Calculated properties

C15 ScIr2 in Fd-3m by revPBE+D3 → formation energy from the elements -0.71 eV atom⁻¹ [measured: formation enthalpy = -198.9 kJ/mol (powder, direct synthesis calorimetry)]
MgMnAu2 in P4/mmm by r2SCAN → average Bader volume of Mg 5.7 Å³, average Bader volume of Mn 11.4 Å³, average Bader volume of Au 25.5 Å³
Mg3Sb2 in P-3m1 by r2SCAN → formation energy from the elements -0.50 eV atom⁻¹ [measured: formation enthalpy = -71.74 kcal/mol (α, 298 K)]
hexagonal Se2Zr in P63mc, n-type carriers by r2SCAN with spin–orbit coupling (remark: The undoped crystal's own electrons and holes change the coefficient by 10 μV/K or more up to 10¹⁸ per cm³ at 600 K and up to 10¹⁹ at 900 K, and the second set's often at heavier doping and lower temperature too. Those values hang on the gap, and on giving electrons and holes the same relaxation time. r2SCAN usually makes a gap too narrow. HSE06 gives these bands a gap of 0.92 eV) → S at carrier concentration 1e+18 cm⁻³ and T = 300 K -669 uV/K, S at carrier concentration 1e+19 cm⁻³ and T = 300 K -470 uV/K, S at carrier concentration 1e+20 cm⁻³ and T = 300 K -273 uV/K, S at carrier concentration 1e+21 cm⁻³ and T = 300 K -87 uV/K
Ag2BeSnSe4 in I-4 by r2SCAN+rVV10 → shear modulus G 15.7 GPa, Young's modulus 43.3 GPa, Poisson coefficient 0.38, density 5.68 g/cc, bulk modulus B 58.5 GPa, A^U 0.62
tetragonal Pt3Ru in P4/mmm by r2SCAN → resistivity–mean free path product along the worst axis 7.93 ×10⁻¹⁶ Ω m²
tetragonal C2CaIrRu in I-4m2 by r2SCAN → closest Ir–C contact distance 2.08 angstrom, closest Ru–C contact distance 2.08 angstrom, closest Ca–C contact distance 3.12 angstrom
rhombohedral As2InTe4 in R-3m by r2SCAN+rVV10 → shear modulus G 17 GPa, Young's modulus 45 GPa
BaIn2O4 in P21/c, holes by HSE06 → (S²σ/τ)_max at T = 300 K 11 ×10¹⁰ W/(m K² s), (S²σ/τ)_max at T = 600 K 12 ×10¹⁰ W/(m K² s), (S²σ/τ)_max at T = 900 K 12 ×10¹⁰ W/(m K² s)
rhombohedral F6NiV in R-3, in the unit cell of NiWF6 by r2SCAN (remark: doubtful: the run may have ended in a false, metastable or unconverged electronic or spin state) → min. optical phonon freq. at Γ (imag. as negative) -922.2 cm⁻¹
tetragonal Co4Sc2TiZr in P4/mmm by r2SCAN+rVV10 (remark: doubtful) → density of states N(E) averaged over approximately EF ± 0.2 eV 0.385 states/eV per atom, spin polarization near EF 58.45 %, largest atomic spin magnetic moment 1.254 μB
rhombohedral F6MnZr in R-3 by r2SCAN → atomic volume 17.3 Å3/atom